{"formula": "ZnO (wurtzite, P63mc, 4 atoms per cell)", "source": "lab-measured", "conventional cell volume [Å³]": 47.24}
{"formula": "MnCoP (Pnma, Z = 4, diffraction)", "source": "lab-measured", "conventional cell volume [Å³]": 139.7}
{"formula": "InGeTe3 (R-3, hexagonal axes, 30 atoms per cell, single crystal, 293 K, single-crystal X-ray diffraction)", "source": "lab-measured", "conventional cell volume [Å³]": 922.2}
{"formula": "K3H5Pd (P4/mbm, Z = 2, diffraction)", "source": "lab-measured", "conventional cell volume [Å³]": 321}
{"formula": "Co9S8 (cubic, Fm-3m, 68 atoms per cell, Co-rich limit)", "source": "lab-measured", "conventional cell volume [Å³]": 978.7}
{"formula": "Na2S2 (β, Li2O2 type, P63/mmc, 8 atoms per cell, X-ray diffraction)", "source": "lab-measured", "conventional cell volume [Å³]": 178.9}
{"formula": "BaTm2NiO5 (Pnma, 36 atoms per cell, diffraction)", "source": "lab-measured", "conventional cell volume [Å³]": 481.5}
{"formula": "Sr(NO3)2 (pyrite-like, Pa-3, 36 atoms per cell)", "source": "lab-measured", "conventional cell volume [Å³]": 476.4}
{"formula": "Li2Ti3Bi4O12 (Aea2, 84 atoms per cell, diffraction)", "source": "lab-measured", "conventional cell volume [Å³]": 965.2}
{"formula": "Ba3Ta6Si4O26 (P-62m, 39 atoms per cell, diffraction)", "source": "lab-measured", "conventional cell volume [Å³]": 545.2}
{"formula": "TlH12C4O2S2I3 (C2/c, Z = 4, 298 K, diffraction)", "source": "lab-measured", "conventional cell volume [Å³]": 1637}
{"formula": "Na2MgP4H12O18 (P21/m, Z = 2, diffraction)", "source": "lab-measured", "conventional cell volume [Å³]": 774.3}